First-principles data

AgO₆SbTe in P-31c, No. 163, temperature: 600 K; DFT-r2SCAN; median speed (heat carriers along the best direction): 2.0 km/s; median lifetime (heat carriers along the best direction): 1.2 ps
Sc3GeSe2 in Immm, (001) surface; DFT-r2SCAN; surface energy: 0.87 J/m2
ordered Na₀.₅Li₀.₅TiO₂ in P1, No. 1; DFT-HSE06; calculated band gap: 1.73 eV
Ca₃O₇Ru₂ in Cmc2₁, No. 36, temperature: 300 K; DFT-r2SCAN; median free path (heat carriers): 42 nm; median speed (heat carriers): 3.5 km/s; median lifetime (heat carriers): 9.9 ps
Ag₃MgZn₂ in Cmmm, No. 65; DFT-r2SCAN; reflectance (450 nm): 60 %; reflectance (550 nm): 61 %; reflectance (633 nm): 73 %; reflectance (650 nm): 78 %
MgO₂V in I4₁/amd, No. 141; BLYP; largest spin moment on one atom: 2.340 μB
Mn2CrSe3S in Cm; DFT-HSE06; calculated band gap: 0.00 eV
CaCdK₂Sb₂ in P-4m2, No. 115; DFT-HSE06; calculated band gap: 1.37 eV
I₆Na₂Te in P2₁/c, No. 14; r²SCAN+rVV10; density: 4.65 g/cm³; energy above competing phases: 12 meV/atom; cohesive energy: 2.22 eV/atom
CI₂Se₄ in Pna2₁, No. 33; r²SCAN+rVV10 (remark: doubtful: it relaxed to a cell whose proportions differ from the given one's by over 8%); volume: 29.8 Å³/atom
perovskite KMgF3 in Pm-3m; r²SCAN0; bulk modulus: 82 GPa; vs experiment: bulk modulus = 71.2 GPa (cubic perovskite, high-pressure synchrotron powder x-ray diffraction)
CuSc₂Zn in P4/mmm, No. 123; DFT-r2SCAN; shear modulus: 48.0 GPa; Young's modulus: 122 GPa; Poisson ratio: 0.27; density: 5.13 g/cm³; hydrostatic bulk modulus: 88.7 GPa; universal anisotropy index: 0.66
CaCl₆Tc in C2/m, No. 12; DFT-HSE06; calculated least direct gap: 3.14 eV
BaPdSi₃ in I4mm, No. 107; DFT-r2SCAN; mean on site force constant (Ba): 106 N/m; mean on site force constant (Pd): 125 N/m; mean on site force constant (Si): 93 N/m
Fe₅Ir in Cmmm, No. 65; DFT-PBEsol; electron phonon coupling lambda (carriers by spin, minority): 0.34; transport electron phonon coupling (carriers by spin, minority): 0.35
AuTi in P4/mmm, No. 123; DFT-r2SCAN; interband ε2 (0.5 eV): 28; interband ε2 (0.75 eV): 27; interband ε2 (1 eV): 26; interband ε2 (1.25 eV): 19; interband ε2 (1.5 eV): 16; interband ε2 (2 eV): 14